According to PBE, CrZn in P4/mmm has a magnetic moment of 0.00 μB per atom. At the r2SCAN level, palladium diphosphide in Pa-3 shows an E_f of -0.44 eV per atom. According to r2SCAN, NaIrPbH6 in F-43m has an average volume per atom of 11.4 A^3/atom. At the r2SCAN+rVV10 level, an AgTi2TaS6(0001) slab in R-3 shows a specific surface energy of 0.48 J m⁻². According to r2SCAN+rVV10, Ta3CN in P3m1 has an E_f of -0.88 eV per atom. According to PBEsol, ⅔ CN + ⅓ SiH3 on the C face of 3C-SiC(111) at +2.5% strain (remark: counted from the hydrogen-terminated face) has a surface stress change Δτ of -4.86 N/m. According to PET-OMAD-S (machine-learned potential), delafossite CuGaO2 in R-3m (at 10 GPa) has a Voigt–Reuss–Hill shear modulus of 52.87 GPa, a Hill-averaged Young's modulus of 146.1 GPa, a single-crystal elastic constant C11 of 286.2 GPa, a single-crystal elastic constant C12 of 118.5 GPa, a single-crystal elastic constant C13 of 139.3 GPa and a single-crystal elastic constant C33 of 589.8 GPa. At the PET-OMAD-S (machine-learned potential) level, AgAl3 in Pm-3m shows a v_L (polycrystal) of 5.308 km s⁻¹, a transverse elastic wave velocity in the polycrystal of 2.629 km s⁻¹ and a Debye temperature (elastic) of 346.2 K. At the optB88-vdW level, TaWMo2S8 in Imm2 (+2.4% biaxial strain in the (010) plane) shows a calculated bandgap of 0.00 eV. At the LDA level, a TiGeSi(110) slab in F222 (4.3 Å film) (remark: doubtful: it includes the strain energy of another functional's geometry) shows a specific surface energy of 1.98 J m⁻². At the PBEsol level, β-brass (CuZn) (+2% biaxial strain in the (111) plane) shows an average volume per atom of 12.7 A^3/atom. In the lab, unstrained CuZn (Pm-3m) shows a volume of 12.77 Å³/atom (diffraction). At the r2SCAN+rVV10 level, calcium tetrafluoroberyllate in I4_1/amd shows a mass density of 2.92 g/cm³, a decomposition energy ΔE_d (compound minus competing phases) of -32 meV atom⁻¹ and a cohesive energy of the solid of 5.55 eV per atom.